Simulation summary

## K3BAs2 (C2/c)
r²SCAN with spin–orbit coupling results
S (undoped, 900 K): -528 μV/K

## Na3Cm2(BO3)3 (Amm2)
DFT-r2SCAN results
hole eff. mass (a direction): 1.4 m₀
mh* along c: 15 m₀
hole eff. mass (b direction): 23 m₀

## Mg2Au2Zn (P4/mbm)
DFT-r2SCAN results
C_abs/V of a small sphere in water (400–700 nm): 12 μm²/μm³
C_abs/V of a small sphere in water (700–1350 nm): 1.2 μm²/μm³

## C11H12F2O4 (C2)
r²SCAN+rVV10 shifted to the HSE06 gap results
direct absorption onset at α = 1 μm⁻¹: 5.15 eV
computed absorption threshold measured from the band-gap energy: 0.19 eV
direct absorption onset at α = 10 μm⁻¹: 5.19 eV
direct contribution to the absorption coefficient at 589 nm: 0.00 per μm
theoretical maximum power conversion efficiency of a 0.5 μm thick solar cell from direct absorption: 0.0 %

## Si3B22C4 (P1)
diffusion Monte Carlo on cohesion (with LDA's fixed nodes, against r²SCAN) results
ΔE_coh (DMC − DFT): -0.13 eV atom⁻¹

## Pb/ZnO(0001) Schottky contact
r²SCAN with HSE06 band edges results
remark: this method failed its lab check
barrier height ΦBn: -0.30 eV
barrier height ΦBp: 2.80 eV

## Ba3ScBi3 (Cmce)
r²SCAN+rVV10 results
DOS effective mass md* of the conduction band: 2.0 m₀
effective DOS Nc (T = 300 K): 6.9e+19 cm⁻³
E_CB2 − E_CB1: 0.00 eV
hole mass: 0.87 m₀
hole density-of-states effective mass: 1.0 m₀
effective valence band density of states (300 K): 2.6e+19 cm⁻³

## TiMo2AlC2 MAX phase
DFT-r2SCAN results
length of lattice vector a: 2.988 angstrom
c-axis lattice parameter: 18.73 angstrom
mass density: 6.666 g/cc
mean NN distance: 2.231 angstrom
lab value: a = 2.997, c = 18.661 Å (powder XRD)

## Sc2Ni2Ga (Cmmm)
DFT-r2SCAN results
4p-projected electron count per Ga site in the occupied bands: 2.6
mean energy of the filled gallium 4p states measured from the Fermi level: -2.42 eV

## Mg3Ag2Au (P-3m1)
DFT-r2SCAN results
Ag 4d contribution to N(EF) in states per eV per Ag atom: 0.024
Au 5d contribution to N(EF) in states per eV per Au atom: 0.039

## Ge4SnSe3Te2 (R3m)
DFT-r2SCAN results
cell volume per atom: 26.3 Å^3/atom

## MgMnB14 (Imma)
DFT-r2SCAN results
hull distance: 32 meV/atom
cohesive energy of the solid: 5.85 eV atom⁻¹
mass density: 3.06 g/cc